monoclinic YVOSe2 (C2/m), at 2.5 GPa; PBEsol+DMFT; calculated electronic band gap: 0.0 eV
monoclinic Rb2TiBr4I2 (C2/m), (110) facet, 12.4 Å thick; GGA-PBEsol; calculated electronic band gap: 1.2 eV
orthorhombic mercury beryllium selenide (HgBeSe2) (Pna2_1); r2SCAN+rVV10; calculated electronic band gap: 1.4 eV
monoclinic thallium protactinium tin sulfide (Tl3PaSn2S6) (C2/m); HSE; calculated electronic band gap: 1.8 eV
tetragonal titanium vanadium palladium silicide (TiVPd2Si4) (P4/mmm); HSE; calculated electronic band gap: 0.0 eV
ferroelectric LiTaO3, uniaxially strained by -1.5% along [0001]; DD-PBE0; calculated electronic band gap: 5.8 eV [lab value: unstrained LiTaO3 (R3c): band gap 4.7 eV]
wurtzite CdO, uniaxially strained by +2% along [1-100]; AM05; calculated electronic band gap: 0.0 eV [lab value: unstrained CdO (Fm-3m): optical gap 2.3 eV (direct)]
hexagonal Na2SeS (P6_3mc), biaxial ε_∥ = -1.6%, (10-10) plane; LMBJ; calculated electronic band gap: 2.1 eV
Ti5Rh (C2/m), +2.25% shear strain between [001] and [010]; r²SCAN; calculated electronic band gap: 0.0 eV
triclinic lead iron fluoride (Pb3Fe2F12) (P-1); r2SCAN+U; calculated electronic band gap: 3.4 eV
monoclinic Ba8PtAu2In intermetallic (P2/m); r²SCAN; calculated electronic band gap: 0.0 eV
monoclinic Mo2TeSe3 (Pm); HSE; calculated electronic band gap: 0.1 eV [lab value: Mo2TeSe3 (alloy, P63/mmc): optical gap 1.42 eV (1 layer, photoluminescence peak)]
tetragonal HfTaMnRu intermetallic (P4mm); r²SCAN; calculated electronic band gap: 0.0 eV
monoclinic ruthenium tungsten nitride (RuW2N3) (Cm), at the lattice parameters of TiW2N3; rSCAN; calculated electronic band gap: 0.0 eV
cubic BN (F-43m); r²SCAN; calculated electronic band gap: 5.0 eV [lab value: band gap 6.4 eV (cubic)]
ScTaO4 (Pnc2); r²SCAN; calculated electronic band gap: 4.2 eV
YAg3F6 (R-3c); HSE; calculated electronic band gap: 3.5 eV
monoclinic cesium cerium bismuth sulfide (Cs3CeBi2S6) (C2/m); HSE; calculated electronic band gap: 2.8 eV
cubic calcium silver antimonide (CaAgSb) (F-43m); HSE; calculated electronic band gap: 0.6 eV
sulvanite-type Cu3VTe4 (P-43m); QSGW; calculated electronic band gap: 0.9 eV
tetragonal CoPtNi3Al3 intermetallic (P4mm); WC; calculated electronic band gap: 0.0 eV
orthorhombic Y2Cu3Al5 intermetallic (Ibam); r²SCAN; calculated electronic band gap: 0.0 eV
rhombohedral Zr2V2C3N (R-3m); r²SCAN; calculated electronic band gap: 0.0 eV
orthorhombic Sn2GeO6 (Pnma); r2SCAN+rVV10; calculated electronic band gap: 1.7 eV
BaRh2Bi2 (P21/m); r2SCAN+rVV10; calculated electronic band gap: 0.0 eV
RbCrS2 (C2/c); r2SCANh; calculated electronic band gap: 1.7 eV
orthorhombic potassium niobium sulfide (K4Nb2S11) (Pca2_1), cell and ions relaxed in r2SCAN+rVV10; CAM-B3LYP; calculated electronic band gap: 5.1 eV
V3Te2 (I4/mmm); HSE; calculated electronic band gap: 0.0 eV
monoclinic Pb(SeO3)2 (P2_1/c); HSE; calculated electronic band gap: 2.8 eV
trigonal yttrium copper telluride (YCuTe2) (P3m1); HSE; calculated electronic band gap: 1.3 eV [lab value: YCuTe2 (low-temperature trigonal, P-3m1): band gap 0.6 eV (ceramic)]
Ni5MnSe8 (F-43m); r²SCAN; calculated electronic band gap: 0.0 eV
Ba2LaTaO6 (R-3), +1.5% uniaxial strain along [1-100], other dimensions held; evGW0@r2SCAN (remark: doubtful: the cells may differ in a second way, such as a distortion that only some of them made, so their differences needn't come from the stated change); calculated electronic band gap: 5.4 eV